First-principles data

compound	symmetry	system	method	remark	result	experiment
sulphur trioxide	P21/c	at 300 K	r2SCAN+rVV10	-	median speed (heat carriers along the worst direction) 1.4 km/s; median lifetime (heat carriers along the worst direction) 3.7 ps	-
LiCa4B3N6	Im-3m	-	DFT-r2SCAN	-	volume 12.7 Å³/atom	volume = 12.86 Å³/atom (diffraction)
Cs2PaS3	C2/m	-	DFT-HSE06	-	computed band gap 2.41 eV	-
β-Na2S2	P63/mmc	-	r2SCAN shifted to the HSE06 gap	-	refractive index at long wavelengths 1.95; electronic permittivity 3.81; refractive index at 589 nm 2.07; birefringence at long wavelengths 0.414; birefringence at 589 nm 0.459; onset of direct absorption at 1 per μm 2.36 eV	-
a-Hf0.76Sc0.14Ta0.1O1.98	-	-	DFT-r2SCAN	a learned potential made the glass	static dielectric constant 18.978	-
C5H10N2O5	C2/c	-	r2SCAN+D3(BJ)	-	computed smallest direct gap 5.389 eV	-
Ni3Pd	I4/mmm	spins ferromagnetic	DFT-HSE06	doubtful	formation energy -0.14 eV/atom	-
LaAu2Si2	P4/nmm	-	PET-OMat-S (machine-learned potential)	-	lowest optical phonon at the zone centre (negative if imaginary) 50.93 cm⁻¹	-
(021) P4Se4 surface	P21/c	-	r2SCAN+rVV10	-	surface energy 0.17 J/m2	-
Ba7In4	P-6m2	-	DFT-r2SCAN	-	nearest neighbours (In–In) 3.10 Å; nearest neighbours (Ba–In) 3.35 Å; nearest neighbours (Ba–Ba) 3.94 Å	-
ZrRuO4	P21/c	-	DFT-r2SCAN	-	largest atomic moment 1.05 μB; magnetisation 0.00 T; lead of parallel spins over the best other order -117 meV per magnetic atom	-
Sc4Ni2Pd	R-3m	-	DFT-r2SCAN	-	electrons per atom (filled shells, Sc 3d) 1.9; band centre from the Fermi level (filled shells, Sc 3d) -1.92 eV; electrons per atom (filled shells, Ni 3d) 8.9; band centre from the Fermi level (filled shells, Ni 3d) -2.21 eV; electrons per atom (filled shells, Pd 4d) 9.2; band centre from the Fermi level (filled shells, Pd 4d) -4.03 eV	-
NaTl2YCl6	P21/c	-	r2SCAN+rVV10	-	field gradient Vzz (Y) -0.46 ×10²¹ V/m²; field gradient's asymmetry (Y) 0.55	-
PdNb2S4Se2	C2/m	+0.5% uniaxial strain along [010]	rVV10	-	lowest optical phonon at the zone centre (negative if imaginary) 72.87 cm⁻¹	-
Ta2VSe6	C2/m	-	r2SCAN+rVV10	-	states at the Fermi level 0.21 per eV per atom	-
indium tantalate	Pnc2	-	r2SCAN shifted to the HSE06 gap	-	onset of direct absorption at 1 per μm 5.32 eV; computed onset above band gap 0.24 eV; onset of direct absorption at 10 per μm 5.67 eV; direct absorption at 589 nm 0.00 per μm; efficiency of an ideal solar cell 0.5 μm thick by direct absorption 0.0 %	-
La2NiTiO6	P21/c	neutral vacant La site, La-rich	r2SCAN+U	-	change of net moment 3 μB	-
Ba3SnTe4	Pm-3m	-	MS-PBEl	doubtful: it includes the strain energy of another functional's geometry	formation energy -1.42 eV/atom	-
BaAg2HfF8	P2/m	-	DFT-r2SCAN	-	elastic constant (C11) 55.4 GPa; elastic constant (C12) 34.9 GPa; elastic constant (C13) 28.1 GPa; elastic constant (C22) 115 GPa; elastic constant (C23) 35.7 GPa; elastic constant (C33) 62.7 GPa	-
manganese(II) sulfate	C2/c	-	DFT-HSE06	-	sizes of the largest moments within atomic spheres (Mn) 4.24 μB	MnSO4 (orthorhombic, Cmcm): ordered moment = 4.8 μB (for Mn, 4.2 K)
Lu4Te3SeS3	C2	-	DFT-r2SCAN	-	mean distance from the Lu site to its 7 nearest neighbours 2.913 Å	-
InSbTe4	C2/m	-	HSE06+D3	-	formation energy -0.12 eV/atom	-
Mn2Fe4Ge2C	Fmmm	-	DFT-r2SCAN	-	bulk modulus 139 GPa	-
Ba4CaCu2Fe4F28	C2	-	r2SCAN+U	-	volume 13.9 Å³/atom	-